* Ag4InBi (space group F-43m): r²SCAN ΔE_hull 95 meV/atom, atomization energy per atom 2.64 eV atom⁻¹, N(EF) 0.29 per eV per atom, band value of the electronic specific heat coefficient 4.14 mJ/(mol K²), ρ 10.02 g cm⁻³
* CsAgTeS3 (space group P2_1/c): r2SCAN+rVV10 lattice vibrational entropy at 50 K 50.4 J/(mol K), lattice vibrational entropy at 100 K 109.8 J/(mol K), lattice vibrational entropy at 200 K 192.0 J/(mol K), lattice vibrational entropy at 298 K 247.2 J/(mol K), lattice vibrational entropy at 600 K 348.0 J/(mol K), lattice vibrational entropy at 1000 K 424.2 J/(mol K)
* amorphous Ca70Zr20Mg5P5 alloy: r²SCAN (remark: a learned potential made the glass; the alloy has partly unmixed) phonon entropy at room temperature 4.91 k_B per atom, zero-point energy 23.6 meV/atom
* 2H-niobium disulfide (NbS2) (space group P6_3/mmc), under uniaxial strain of +1% in the [11-20] direction: PBEsol+DMFT Sommerfeld coefficient 7.863 mJ/(mol K²); vs experimental value: NbS2 (P63/mmc): Sommerfeld coefficient 18.39 mJ/(mol K²) (below 10 K, from the heat capacity, on a polycrystal)
* Ni4Al11 (space group P-1): r²SCAN ΔE_hull 83 meV/atom, atomization energy per atom 4.23 eV atom⁻¹, N(EF) 0.30 per eV per atom, band value of the electronic specific heat coefficient 10.8 mJ/(mol K²), ρ 4.27 g cm⁻³
* Y6In5Sn (space group Immm): r²SCAN ΔE_hull 80 meV/atom, atomization energy per atom 3.93 eV atom⁻¹, N(EF) 0.47 per eV per atom, band value of the electronic specific heat coefficient 13.3 mJ/(mol K²), ρ 6.39 g cm⁻³, ΔEf with SOC -0.608 eV atom⁻¹
* Ba6AsSe2Br3 (space group C2/m): r2SCAN+rVV10 ΔE_hull 0.0 meV/atom, atomization energy per atom 4.28 eV atom⁻¹, N(EF) 0.34 per eV per atom, band value of the electronic specific heat coefficient 9.6 mJ/(mol K²), ρ 4.97 g cm⁻³
* VMo8 (space group I4/mmm): PBEsol+DMFT Sommerfeld coefficient 12.996 mJ/(mol K²)
* Ni2Pt3 (space group Immm), double counting: fixed, bands: pbesol, kelvin: 600: PBEsol+DMFT at 600 K with a fixed double counting percentage of magnetic-ion-derived states at the poorer edge of the DMFT gap Eg, reported as 0 if Eg is zero or set by a wide band 0.00 %, electronic heat capacity coefficient by DMFT 37.5 mJ/(mol K²)
* ordered VTe1.5Se0.5 (space group C2/m): r2SCAN+rVV10 ΔE_hull 80 meV/atom, atomization energy per atom 3.92 eV atom⁻¹, N(EF) 0.48 per eV per atom, band value of the electronic specific heat coefficient 3.36 mJ/(mol K²), ρ 6.39 g cm⁻³, ΔEf with SOC -0.568 eV atom⁻¹
* ZrGeO4 (space group I41/a), at 10 GPa: PET-OMAD-S (machine-learned potential) softest optical mode frequency at q = 0 (negative if unstable) 161.1 cm^-1, αV/3 (300 K) 3.473 ppm/°C, average Grüneisen parameter at room temperature 0.923, CP(T = 300 K) 106.08 J/(mol K), S_298.15 92.64 J/(mol K)
* CaCo6Ge6 (space group Immm): r²SCAN ΔE_hull 67 meV/atom, atomization energy per atom 4.28 eV atom⁻¹, N(EF) 0.42 per eV per atom, band value of the electronic specific heat coefficient 13.0 mJ/(mol K²), ρ 7.86 g cm⁻³
* Sr2Cu4AuAs3 (space group P-4m2): r²SCAN ΔE_hull 51 meV/atom, atomization energy per atom 3.69 eV atom⁻¹, N(EF) 0.26 per eV per atom, band value of the electronic specific heat coefficient 6.1 mJ/(mol K²), ρ 7.51 g cm⁻³, ΔEf with SOC -0.571 eV atom⁻¹
* SrSnBi4 (space group C2/m): r2SCAN+rVV10 ΔE_hull 121 meV/atom, atomization energy per atom 2.84 eV atom⁻¹, N(EF) 0.34 per eV per atom, band value of the electronic specific heat coefficient 4.80 mJ/(mol K²), ρ 8.57 g cm⁻³, ΔEf with SOC -0.240 eV atom⁻¹
* La2MnIr4Ga3 (space group P-4m2): r²SCAN ΔE_hull 0.0 meV/atom, atomization energy per atom 5.58 eV atom⁻¹, N(EF) 0.36 per eV per atom, band value of the electronic specific heat coefficient 8.5 mJ/(mol K²), ρ 11.5 g cm⁻³, ΔEf with SOC -0.756 eV atom⁻¹
* Nb3P (space group P4_2/n): r²SCAN ΔE_hull 0.0 meV/atom, atomization energy per atom 6.40 eV atom⁻¹, N(EF) 0.63 per eV per atom, band value of the electronic specific heat coefficient 5.96 mJ/(mol K²), ρ 7.82 g cm⁻³; vs experimental value: density 7.875 g/cm³ (X-ray)
* ZnSc2O4 spinel: r²SCAN 300 K volume 11.99 A^3/atom, density at room temperature 4.34 g cm⁻³, static bulk modulus B0 165 GPa, bulk modulus (0 K) 160 GPa, bulk modulus (300 K) 159 GPa, isobaric heat capacity at room temperature 136.5 J/(mol K)
* Cu2AlS3 (space group Cc): a learned potential, quasi-harmonic to first order, at constant pressure, without any electrons' part, on a structure that the potential relaxed and DFT didn't Cp at room temperature (MLIP) 132.0 J/(mol K)
* Co4Al5Si3 (space group P-43m): r²SCAN αV/3 (300 K) 9.293 ppm/°C, average Grüneisen parameter at room temperature 1.556, CP(T = 300 K) 272.3 J/(mol K), S_298.15 293.4 J/(mol K)
* HfZrVS6 (space group P312): PBEsol+DMFT Sommerfeld coefficient 41.130 mJ/(mol K²)
* ScPd6Ga (space group Cmmm): r²SCAN ΔE_hull 21 meV/atom, atomization energy per atom 4.60 eV atom⁻¹, N(EF) 0.46 per eV per atom, band value of the electronic specific heat coefficient 8.72 mJ/(mol K²), ρ 10.29 g cm⁻³
* Hf2Ni3Cu4 (space group C2/m): r²SCAN ΔE_hull 0.0 meV/atom, atomization energy per atom 5.01 eV atom⁻¹, N(EF) 0.36 per eV per atom, band value of the electronic specific heat coefficient 7.65 mJ/(mol K²), ρ 11.17 g cm⁻³, ΔEf with SOC -0.319 eV atom⁻¹
* MgSc2Ni (space group P4/mmm), (110) surface, 4.5 Å film: PBEsol+DMFT Sommerfeld coefficient 10.828 mJ/(mol K²)
* wurtzite cadmium selenide (CdSe): PBEsol softest optical mode frequency at q = 0 (negative if unstable) 29.78 cm^-1, αV/3 (300 K) 3.409 ppm/°C, CTE perpendicular to c at room temperature 3.862 ppm/°C, linear thermal expansion coefficient parallel to the c axis at room temperature 2.503 ppm/°C, average Grüneisen parameter at room temperature 0.377, CP(T = 300 K) 48.18 J/(mol K); vs experimental value: linear thermal expansion coefficient 3.8 10⁻⁶/K (300 K), linear thermal expansion coefficient 4.4 10⁻⁶/K (wurtzite, in the basal plane, 300 K), linear thermal expansion coefficient 2.45 10⁻⁶/K (wurtzite, along c, 300 K), heat capacity 11.8 cal/(mol K)
* NiRu4Ir5 (space group P4/mmm): r²SCAN ΔE_hull 26 meV/atom, atomization energy per atom 6.57 eV atom⁻¹, N(EF) 0.97 per eV per atom, band value of the electronic specific heat coefficient 22.8 mJ/(mol K²), ρ 17.41 g cm⁻³, ΔEf with SOC -0.027 eV atom⁻¹
* ZrVS4 (space group Cm), on the lattice of ZrMoS4: PBEsol+DMFT Sommerfeld coefficient 35.796 mJ/(mol K²)
* SnBiSb (space group P3m1): r2SCAN+rVV10 ΔE_hull 64 meV/atom, atomization energy per atom 2.88 eV atom⁻¹, N(EF) 0.53 per eV per atom, band value of the electronic specific heat coefficient 3.72 mJ/(mol K²), ρ 8.23 g cm⁻³, ΔEf with SOC 0.055 eV atom⁻¹
* AlB4P4Sb (space group Imm2): PBEsol softest optical mode frequency at q = 0 (negative if unstable) 106.6 cm^-1, αV/3 (300 K) 2.307 ppm/°C, average Grüneisen parameter at room temperature 0.448, CP(T = 300 K) 173.5 J/(mol K), S_298.15 158.7 J/(mol K)
* DyCuCd (space group P-62m): r²SCAN constant-volume heat capacity (Cv, 50 K) 37.5 J/(mol K), constant-volume heat capacity (Cv, 100 K) 60.9 J/(mol K), constant-volume heat capacity (Cv, 200 K) 70.8 J/(mol K), constant-volume heat capacity (Cv, 298 K) 72.9 J/(mol K), constant-volume heat capacity (Cv, 600 K) 74.4 J/(mol K), constant-volume heat capacity (Cv, 1000 K) 74.7 J/(mol K)
* NiCu4Ag2Zn (space group P4/mmm): PBEsol+DMFT Sommerfeld coefficient 11.304 mJ/(mol K²)
* V2Cr3Si3 (space group Ibam): r²SCAN ΔE_hull 15 meV/atom, atomization energy per atom 4.60 eV atom⁻¹, N(EF) 0.58 per eV per atom, band value of the electronic specific heat coefficient 10.88 mJ/(mol K²), ρ 5.59 g cm⁻³
* HfTa2ReOsB2 (space group Amm2): a learned potential, harmonic, at constant volume, on a structure that the potential relaxed and DFT didn't constant-volume heat capacity CV at 298 K (MLIP, harmonic approximation) 145.6 J/(mol K)